compound, space group, case, theory, remark, volume [A^3/atom], measured
CO2, P42/mnm, at 1.5 GPa, SevenNet-0+D3(BJ) (machine-learned potential), doubtful: it relaxed to a cell whose proportions differ from the given one's by over 8%, 13, "CO2 (Pa-3) at ambient pressure: volume = 14.82 Å³/atom (150 K, diffraction)"
FeCo, "R-3m, #166", -, SevenNet-l3i5 (machine-learned potential), -, 11, FeCo (Pm-3m): volume = 11.66 Å³/atom (diffraction)
Ti3VO6, "Pc, #7", -, r2SCAN meta-GGA, -, 10, -
NbSeS, R3m, 1 + 1 superlattice, rVV10, -, 21, -